Calculated properties

| Crystal | Space group | System | experiment | Method | Volume [Å³/atom] |
|---|---|---|---|---|---|
| TaVPt2 | Fmmm | - | - | PET-OMat-S (machine-learned potential) | 15.4 |
| InBPSb | R3m | - | - | HISS | 21.1 |
| Ti4CdAg | Pmmn | - | - | MACE-MPA-0 (machine-learned potential) | 17.8 |
| MnPdGe | Pnma | - | MnPdGe (P-62m): volume = 15.17 Å³/atom (diffraction) | DFT-r2SCAN | 15.5 |
| Mn2PdO6 | C2/m | - | - | r2SCAN+U+rVV10 | 10.8 |
| Pd$_{2}$Si$_{0.238}$As$_{0.762}$ | P$\bar{6}$2m | random solid solution | - | DFT-r2SCAN | 15.3 |
| Cu$_{4}$AgTa | F$\bar{4}$3m | - | - | SevenNet-l3i5 (machine-learned potential) | 13.6 |
| TiMo3Si2C6 | P3m1 | - | - | DFT-PBEsol | 11.8 |